Computed values

Crystal  Symmetry  System  Theory  Remark  Highest zone-center phonon frequency [cm-1]  observed
thallium metaphosphate (TlPO₃)  #14  -  r²SCAN  without LO-TO splitting  1245  -
CuInSiS4  I-4  -  MACE-MPA-0 (machine-learned potential)  without LO-TO splitting  493  -
CuSrO₂  #63  shear strain of +1.2% between the [010] and [001] directions  PET-OMat-S (machine-learned potential)  without LO-TO splitting  554  unstrained CuSrO2 (Cmcm): highest zone-centre phonon 580 cm⁻¹ (single crystal, polarized far-infrared reflectivity fit)
In₃BPSb₃  #160  lattice parameters set to In₃BAsSb₃ values  r²SCAN  without LO-TO splitting  516  -